Simulation summary

## monoclinic RbTl2Fe3O6 (P2_1)
DFT-HSE06 results
calculated least direct gap: 3.41 eV

## CaSc2Te4 (Imma)
DFT-HSE06 results
calculated least direct gap: 0.87 eV
calculated band gap with spin-orbit coupling: 0.56 eV
calculated least direct gap with spin-orbit coupling: 0.56 eV

## LiBaCeCl6 (P-31c)
DFT-HSE06 results
calculated least direct gap: 4.83 eV

## monoclinic Cs3ErF6 (C2/m)
DFT-HSE06 results
remark: 4f levels left out
calculated least direct gap: 8.27 eV

## tetragonal CsSn2Br5 (I4/mcm)
DFT-HSE06 results
calculated least direct gap: 3.30 eV
calculated band gap with spin-orbit coupling: 3.02 eV
calculated least direct gap with spin-orbit coupling: 3.19 eV
measured: band gap 3.3 eV (powder, diffuse reflectance)

## trigonal Sr4Cr3O9 (P3)
DFT-HSE06 results
calculated least direct gap: 1.38 eV

## orthorhombic CsTmSiS4 (P2_12_12_1)
DFT-HSE06 results
remark: 4f levels left out
calculated least direct gap: 4.03 eV

## tetragonal Rb4AgF5 (I4)
DFT-HSE06 results
calculated least direct gap: 4.75 eV
calculated band gap with spin-orbit coupling: 4.70 eV

## orthorhombic AgCrHfS4 (Imma)
DFT-HSE06 results
calculated least direct gap: 1.63 eV
calculated band gap with spin-orbit coupling: 1.62 eV

## triclinic Rb2NpPuBr8 (P-1)
DFT-HSE06 results
calculated least direct gap: 2.68 eV

## C8H6N2 (P212121)
r2SCAN+rVV10 results
calculated least direct gap: 2.83 eV

## monoclinic BaGeRuO5 (C2/c)
DFT-r2SCAN results
calculated least direct gap: 0.58 eV